tetragonal BiSeO (No. 139) by HSE06 => lowest q = 0 optical phonon frequency ν_opt (minus sign if imaginary) 46.53 cm-1
orthorhombic CsBeCrSe₃ (No. 63) by HSE06 => theoretical band-gap energy 1.70 eV
amorphous zirconium hafnium lanthanum oxide (Zr₀.₅₃Hf₀.₂₆La₀.₂₁O₁.₈₉₅) by r2SCAN (remark: a learned potential made the glass) => total dielectric constant (electronic + ionic) 23.139
Hf4RhZn (P4/mmm) by r2SCAN => imaginary part of the interband dielectric function at 3 eV 17, imaginary part of the interband dielectric function at 5 eV 9.2
chalcopyrite CaGeN₂ (001)/tetragonal Si₃Ge (110) [diamond structure (100)] junction by r²SCAN+rVV10 => minimum interfacial distance 1.71 Å, interface dipole -0.471 eV
rhombohedral ordered Sc₀.₂Ga₀.₄Al₀.₄N (No. 160), +1% isotropic strain within the (0001) plane by HSE12 (remark: without LO-TO splitting) => highest-frequency Γ mode without LO–TO splitting 820 cm-1
trigonal LaNiIO₆ (No. 149), 300 K by r2SCAN => phonon frequency below which 50% of the heat is carried 67 cm-1, phonon frequency below which 90% of the heat is carried 167 cm-1
ErH2 on 6H-SiC(000-1) by r2SCAN => interfacial energy σ 1.61 J m-2
orthorhombic Sc₂FeB₆ (No. 55) by r2SCAN => nearest-neighbour spacing d(B–B) 1.67 Å, distance between the nearest iron and boron atoms 2.19 Å, distance between the nearest scandium and boron atoms 2.42 Å
tetragonal VAg₃Au₁₂ (No. 123) by r2SCAN => V-projected spin moment magnitude from a calculation with spin-orbit coupling 2.57 Bohr magnetons
YPd2Ga (Pnma) by r2SCAN => average on-site IFC (Y) 87 N/m, average on-site IFC (Pd) 101 N/m, average on-site IFC (Ga) 137 N/m
cubic Fe₃Si (No. 225), Fe–Si antisite pair, charge: 0 by r2SCAN => formation energy of a close antisite pair 0.88 eV
rhombohedral Ba₂Mg(BO₃)₂ (No. 166), point defect V_{O} by HSE06 => (1-/2-) level relative to the valence band maximum 5.36 eV, (1-/2-) level's depth below the conduction band minimum 1.25 eV
hexagonal KCd(CO₃)F (No. 188) by r2SCAN => me* (∥ ab) 0.54 m_0, electron effective mass along [001] 0.62 m_0
AgTa2O6 (P4/mmm) by r2SCAN => abs. cross section per particle volume (small sphere in water, 400–700 nm) 2.9 μm²/μm³, abs. cross section per particle volume (small sphere in water, 700–1350 nm) 6.4 μm²/μm³
cubic Sr₃Ni₄Sb₄ (No. 217) by r2SCAN => mean atoms-in-molecules (AIM) charge on Sr 1.35 e, mean atoms-in-molecules (AIM) charge on Ni -0.24 e, mean atoms-in-molecules (AIM) charge on Sb -0.77 e
K2NiF4-type Rb₂MgF₄ (No. 139), negative charge carriers (e⁻) by r²SCAN + spin-orbit coupling => thermopower S with 1e+18 carriers/cm³ at 600 K -498 μV K⁻¹, thermopower S with 1e+19 carriers/cm³ at 600 K -302 μV K⁻¹, thermopower S with 1e+20 carriers/cm³ at 600 K -127 μV K⁻¹
InGaF6 (R-3) by r²SCAN+rVV10 => K0 40 GPa
paraelectric thiourea (CH₄N₂S) by r²SCAN + spin-orbit coupling => r2SCAN gap with SOC 3.65 eV
monoclinic ordered Ca₂SeBr₀.₅Cl₁.₅ (No. 8) by evGW0@r²SCAN => theoretical smallest direct gap 5.962 eV
rhombohedral ordered Ga₀.₅Al₀.₅P (No. 160), point defect Ga_{Al}, at the allowed chemical potentials that minimize its formation energy by r²SCAN with HSE06 band edges => formation energy at the VBM for charge state 0 -0.01 eV
triclinic ordered GeS₁.₅Se₀.₅ (No. 1) by rVV10 (remark: doubtful: it relaxed to a cell whose proportions differ from the given one's by over 8%) => maximum zone-centre vibrational frequency of the computational cell 401.9 cm-1
Sr2MgBiSb (Cmc21), Sb on Bi's site, in the growth that favours it most by r²SCAN+rVV10 with HSE06 band edges => energy of defect formation with the Fermi level at the gap centre -0.07 eV
tetragonal Hf₂TiPt₄Sb₄ (No. 121), 600 K by r2SCAN => cubic anharmonicity of the forces at classical thermal amplitudes as a percentage of the harmonic term 21, percentage of the inverse lifetime of heat-carrying phonons due to four-phonon collisions 6, tunnelling contribution as a percentage of thermal conductivity 2
tetragonal Ni₂B (No. 140), -2% isotropic strain within the (001) plane by HSE06 => lowest q = 0 optical phonon frequency ν_opt (minus sign if imaginary) 121.1 cm-1
M-Nb2O5 (I4/mmm), -2% uniaxial strain along [110] by PBEsol => atomic volume 13.9 Å^3/atom; vs lab value: unstrained Nb2O5 (I4/mmm): volume = 14.29 Å³/atom (diffraction)
Sc5TiIn2 (Amm2) by r2SCAN => volume dependence of the magnetic moment, ∂ln m/∂ln V 0.13, bulk modulus B 71.4 GPa
rhombohedral TlInB₂O₆ (No. 148), -3% biaxial (112̄0) strain at constant perpendicular cell length by r2SCAN => mean nearest-neighbour (NN) spacing 1.523 Å, shortest In–neighbor distance in the first coordination shell 2.105 Å, largest In–ligand distance in the first coordination shell 2.136 Å
tetragonal YCuSi (No. 109) by HSE06 => theoretical band-gap energy 0.00 eV
rhombohedral La₃YO₆ (No. 148) by r2SCAN => elastic constant C11 200 GPa, elastic constant C12 83.2 GPa, elastic constant C13 101 GPa, elastic constant C33 155 GPa, elastic constant C44 43.6 GPa, elastic constant C14 -0.8 GPa
orthorhombic Y₃ZrP₄ (No. 65) by r2SCAN => abs. cross section per particle volume (small sphere in water, 400–700 nm) 12 μm²/μm³, abs. cross section per particle volume (small sphere in water, 700–1350 nm) 9.5 μm²/μm³
HgGeSe (Cmme) by r²SCAN+rVV10, from the optical spectrum => plasma frequency of the conduction electrons 4.17 eV